VB2 (R-3m)
functional: PBEsol
atomic volume: 8.2 Å^3/atom
measured: VB2 (P6/mmm): volume 7.82 Å³/atom (diffraction)

HfSn2S6 (#12), 2D sheet, number of layers: 1
functional: PET-OMAD-S+D3(BJ) (machine-learned potential)
energy of cleavage: 0.52 J/m²

Pd8In (#139)
functional: PBE
calculated density: 11.29 g/cm^3
energy above the convex hull of competing phases: -13 meV/atom
energy of cohesion: 3.77 eV atom⁻¹
total DOS at the Fermi energy: 1.27 per eV per atom

β-bismuth monoiodide
functional: rev-vdW-DF2
calculated density: 6.88 g/cm^3
energy above the convex hull of competing phases: 16 meV/atom